compound, symmetry, system, theory, remark, result, lab value
Mo₄Te₅Se₃, "P3m1, No. 156", -, r2SCAN+rVV10, -, volume 23.7 Å³/atom, -
Ru₂CuAl, "Fm-3m, No. 225", -, PET-MAD-S 1.6 (machine-learned potential), -, shear modulus (Hill average) 83.84 GPa; Young's modulus (Hill average) 221.9 GPa; elastic constant C11 364.4 GPa; elastic constant C12 79.36 GPa; elastic constant C13 184.4 GPa; elastic constant C33 257.9 GPa, -
Cs₄H₃F, "Pm-3m, No. 221", -, DFT-PBEsol, -, formation energy -0.81 eV/atom, -
ZrRhZn2, Fm-3m, -, DFT-r2SCAN, -, density 8.81 g/cm³; energy above competing phases 118 meV/atom; cohesive energy 3.99 eV/atom; states at Fermi level 0.38 per eV per atom, -
AgInSiS₄, "I-4, No. 82", -, r2SCAN+rVV10, -, formation energy -0.65 eV/atom, -
Al₃P₂Sb, "I-4m2, No. 119", -0.8% biaxial strain parallel to (001), DFT-PBEsol, -, lowest optical phonon at the zone centre (negative if imaginary) 75.77 cm⁻¹; mean lattice thermal conductivity at 300 K 24.49 W/(m K); lattice thermal conductivity across the c axis at 300 K 29.94 W/(m K); mean lattice thermal conductivity at 300 K with a single isotope of each element 24.76 W/(m K), -
Mg₄MnO₅, "I4/m, No. 87", "double counting: following, kelvin: 600", PBEsol+DMFT at 600 K with no U on the anions, -, "magnetic ions' share of the states at the poorer edge of the gap by DMFT, taken as 0 if there is no gap or a wide band sets it 0.0 %", -
YAu, Pm-3m, on the lattice of ScAu, DFT-PBEsol, -, mean distance to the nearest neighbour 2.907 Å; mean distance from the Y site to its 8 nearest neighbours 2.907 Å, -
CaCdB₈O₁₄, "Pm, No. 6", -, DFT-r2SCAN, -, density 3.97 g/cm³; energy above competing phases 23 meV/atom; cohesive energy 6.44 eV/atom, -
LiNi₃, "Imm2, No. 44", "double counting: fixed, kelvin: 600", PBEsol+DMFT at 600 K with a fixed double counting, -, "magnetic ions' share of the states at the poorer edge of the gap by DMFT, taken as 0 if there is no gap or a wide band sets it 0.0 %", -
Li2Zn2Ga3P5, I-4m2, -, DD-r2SCANH with spin-orbit coupling, -, calculated band gap 1.79 eV, -
HfRu₃B, "Pm-3m, No. 221", -, DFT-r2SCAN, -, density 11.95 g/cm³; cohesive energy 6.81 eV/atom; states at Fermi level 0.40 per eV per atom, -
zinc titanium nitride (ZnTiN₂), "I-42d, No. 122", temperature: 300, Boltzmann equation in r2SCAN, -, "mean lattice thermal conductivity at 300 K by the Boltzmann equation in r2SCAN 27.80 W/(m K); lattice thermal conductivity in r2SCAN at 300 K in the worst direction 26.70 W/(m K); ratio of the best direction's lattice thermal conductivity to the worst's at 300 K by the Boltzmann equation in r2SCAN 1.13; mean width of the phonons, as a share of their frequency, at 300 K by the Boltzmann equation in r2SCAN 1.1 %; share of the lattice thermal conductivity that is tunnelling between modes at 300 K by the Boltzmann equation in r2SCAN 1 %", -
Cs₂Ag₃I₇, "Pm, No. 6", -, r2SCAN+rVV10, -, calculated band gap 0.85 eV, -
LiMnGe, "P6₃/mmc, No. 194", -, DFT-r2SCAN, -, calculated band gap 0.00 eV, -
Cs₃BAsP, "Cc, No. 9", -, DFT-HSE06, -, magnetic moment 0.00 μB/atom, -
rock-salt SrS, Fm-3m, -, PBE0@PBE, -, calculated band gap 4.16 eV, band gap = 4.1 eV (298 K)
TaHfC2, P4/mmm, -, DFT-PBEsol, -, elastic constant C13 123.5 GPa; elastic constant C33 649.1 GPa; elastic constant C44 189.9 GPa; Drude plasma energy (mean over directions) 6.551 eV; Drude plasma energy (in the basal plane) 6.409 eV; Drude plasma energy (along c) 6.825 eV, -
YCu₄Al₈, "I4/mmm, No. 139", -, DFT-PBEsol, -, "mean linear thermal expansion at 300 K in the full quasi-harmonic approximation by PBEsol 16.1 10⁻⁶/K; share of the other modes' expansion at 300 K that stiffening modes cancel, by PBEsol 0.0 %; product of the bulk modulus at 0 K and the squared mean linear expansion at 300 K by PBEsol 23.9 J/(m³ K²)", -
niobia (Nb₂O₅), "I-4, No. 82", -, DFT-r2SCAN, -, volume 13.8 Å³/atom, Nb2O5 (C2/c): volume = 11.91 Å³/atom (diffraction)
Ir₂MoGa, "I4/mmm, No. 139", -, DFT-r2SCAN, the magnetic order is undecided, largest atomic moment 0.83 μB; magnetisation 0.23 T; size of the spin polarisation at Fermi level 70 %; lead of parallel spins over the best other order 0.5 meV per magnetic atom, -
thallium(I) metavanadate (TlVO₃), "Pbcm, No. 57", -, DFT-PBE, -, formation energy -1.96 eV/atom, -
rhombohedral bismuth iodide, -, "two-dimensional (2D) nanosheet, thickness of 2 layers", PBEsol+D3(BJ), -, surface electron affinity 4.02 eV, -
matlockite-type BaFI, "P4/nmm, No. 129", -, DFT-PBEsol, -, static dielectric constant 9.8, static permittivity = 8.8